[r²SCAN] ThCr2Si2-type Co2LaP2: highest mode slope = 3.8 cm-1/GPa, highest mode Gruneisen parameter = 1.20, least Gruneisen parameter of modes from 50 cm-1 = 0.9, bulk modulus = 120 GPa
[r²SCAN] Gd3CuO6 (space group P-1): highest mode slope = 6.9 cm-1/GPa, highest mode Gruneisen parameter = 1.43, bulk modulus = 130 GPa
[r²SCAN] y-Y2Si2O7: highest mode slope = 7.2 cm-1/GPa, highest mode Gruneisen parameter = 0.83, least Gruneisen parameter of modes from 50 cm-1 = -1.9, bulk modulus = 126 GPa [expt.: Y2Si2O7 (γ, P21/c): bulk modulus = 112 GPa (ceramic)]
[r²SCAN] calcite-type AlBO3 (space group R-3c): highest mode slope = 3.8 cm-1/GPa, highest mode Gruneisen parameter = 0.66, least Gruneisen parameter of modes from 50 cm-1 = -0.08, bulk modulus = 221 GPa [expt.: bulk modulus = 207.2 GPa (synchrotron powder XRD in a diamond anvil cell at room temperature)]
[r²SCAN] Sc3CoC4 (space group Immm): highest mode slope = 5.1 cm-1/GPa, highest mode Gruneisen parameter = 0.88, least Gruneisen parameter of modes from 50 cm-1 = 0.56, bulk modulus = 182 GPa
[r2SCAN+rVV10] 3R-MoTe2 (space group R3m): highest mode slope = 1.4 cm-1/GPa, highest mode Gruneisen parameter = 0.15, least Gruneisen parameter of modes from 50 cm-1 = 0.15, bulk modulus = 32 GPa [expt.: MoTe2 (P63/mmc): bulk modulus = 39.41 GPa (powder, synchrotron X-ray diffraction in a diamond anvil cell)]
[r2SCAN+rVV10] cotunnite-type PbBr2: highest mode slope = 2.0 cm-1/GPa, highest mode Gruneisen parameter = 0.40, least Gruneisen parameter of modes from 50 cm-1 = 0.2, bulk modulus = 26 GPa
[r²SCAN] hexagonal zinc indium oxide (Zn4In2O7) (space group P63/mmc): highest mode slope = 7.0 cm-1/GPa, highest mode Gruneisen parameter = 1.43, least Gruneisen parameter of modes from 50 cm-1 = -0.9, bulk modulus = 150 GPa
[r2SCAN+U] cubic lutetium nickel oxide (LuNi2O4) (space group Fd-3m): highest mode slope = 5.1 cm-1/GPa, highest mode Gruneisen parameter = 1.28, least Gruneisen parameter of modes from 50 cm-1 = -11.2, bulk modulus = 171 GPa
[r²SCAN] tetragonal aluminum iridium oxide (Al2IrO6) (space group P42/mnm): highest mode slope = 5.0 cm-1/GPa, highest mode Gruneisen parameter = 1.49, least Gruneisen parameter of modes from 50 cm-1 = -3.5, bulk modulus = 244 GPa
[r²SCAN] Ca3AuN (space group Pm-3m): highest mode slope = 11.3 cm-1/GPa, highest mode Gruneisen parameter = 2.04, least Gruneisen parameter of modes from 50 cm-1 = 0.2, bulk modulus = 59 GPa
[r2SCAN+U] Ca2MnWO6 (space group P21/c): highest mode slope = 3.4 cm-1/GPa, highest mode Gruneisen parameter = 0.62, least Gruneisen parameter of modes from 50 cm-1 = 0.47, bulk modulus = 145 GPa
[r²SCAN] monoclinic ZnCu2SiSe3S (space group Cm): highest mode slope = 7.6 cm-1/GPa, highest mode Gruneisen parameter = 1.26, least Gruneisen parameter of modes from 50 cm-1 = -0.9, bulk modulus = 76 GPa
[r²SCAN] cubic perovskite HfSrO3: highest mode slope = 7.8 cm-1/GPa, highest mode Gruneisen parameter = 2.30, least Gruneisen parameter of modes from 50 cm-1 = -2.8, bulk modulus = 174 GPa
[r²SCAN] monoclinic strontium titanium oxide (Sr2TiO4) (space group P21/c): highest mode slope = 4.8 cm-1/GPa, highest mode Gruneisen parameter = 0.51, least Gruneisen parameter of modes from 50 cm-1 = 0.27, bulk modulus = 85 GPa
[r²SCAN] tetragonal magnesium zirconium nitride (MgZr3N4) (space group I4/mmm) (remark: In frozen waves, with the same functional and other k-points, the mode nearest to the one at 174 cm⁻¹ lies at 200, so that frequency is doubtful): highest mode slope = 4.4 cm-1/GPa, highest mode Gruneisen parameter = 1.92, least Gruneisen parameter of modes from 50 cm-1 = 1.37, bulk modulus = 239 GPa
[r²SCAN] SrP2 (space group P21/c): highest mode slope = 10.1 cm-1/GPa, highest mode Gruneisen parameter = 0.98, least Gruneisen parameter of modes from 50 cm-1 = -3.7, bulk modulus = 41 GPa
[r²SCAN] Ru2Tb2O7 pyrochlore: highest mode slope = 5.0 cm-1/GPa, highest mode Gruneisen parameter = 1.53, least Gruneisen parameter of modes from 50 cm-1 = 0.44, bulk modulus = 212 GPa
[r²SCAN] Zn3Se2S (space group Cc): highest mode slope = 7.4 cm-1/GPa, highest mode Gruneisen parameter = 1.67, least Gruneisen parameter of modes from 50 cm-1 = -1.2, bulk modulus = 69 GPa
[r²SCAN] tetragonal intermetallic MnAu2 (space group I4/mmm): highest mode slope = 3.6 cm-1/GPa, highest mode Gruneisen parameter = 2.64, least Gruneisen parameter of modes from 50 cm-1 = 2.3, bulk modulus = 128 GPa
[r²SCAN] hexagonal intermetallic ErAgPb (space group P-62m): highest mode slope = 3.8 cm-1/GPa, highest mode Gruneisen parameter = 2.10, least Gruneisen parameter of modes from 50 cm-1 = 1.6, bulk modulus = 76 GPa
[r²SCAN] orthorhombic vanadium arsenide (VAs) (space group Cmcm): highest mode slope = 3.5 cm-1/GPa, highest mode Gruneisen parameter = 1.09, least Gruneisen parameter of modes from 50 cm-1 = 1.09, bulk modulus = 101 GPa
[r2SCAN+rVV10] trigonal Mg5Te4Se (space group P3m1): highest mode slope = 8.1 cm-1/GPa, highest mode Gruneisen parameter = 1.03, least Gruneisen parameter of modes from 50 cm-1 = -1.2, bulk modulus = 40 GPa
[r2SCAN+U] rhombohedral nickel fluoride (NiF3) (space group R-3): highest mode slope = 6.2 cm-1/GPa, highest mode Gruneisen parameter = 0.52, least Gruneisen parameter of modes from 50 cm-1 = 0.31, bulk modulus = 53 GPa
[r²SCAN] orthorhombic Al6Mn: highest mode slope = 6.0 cm-1/GPa, highest mode Gruneisen parameter = 1.21, bulk modulus = 91 GPa
[r²SCAN] rhombohedral lanthanum iridium oxide (La6IrO12) (space group R-3): highest mode slope = 5.1 cm-1/GPa, highest mode Gruneisen parameter = 0.99, least Gruneisen parameter of modes from 50 cm-1 = 0.56, bulk modulus = 130 GPa